Calculated properties

tetragonal GaZnPt<sub>2</sub>Sr in I4mm, #107; r²SCAN; atomic volume 20 Å3/atom
monoclinic CrS in C2/c, #15; r2SCAN+rVV10; atomic volume 16 Å3/atom [experimental value: CrS (P63/mmc): volume = 14.81 Å³/atom (diffraction)]
MoO3 in Ima2; r2SCAN+U; total magnetic moment per atom 0.0 μB/atom
cubic InB<sub>3</sub>P<sub>4</sub> in P-43m, #215; GGA-PBEsol; calculated energy gap 0.0 eV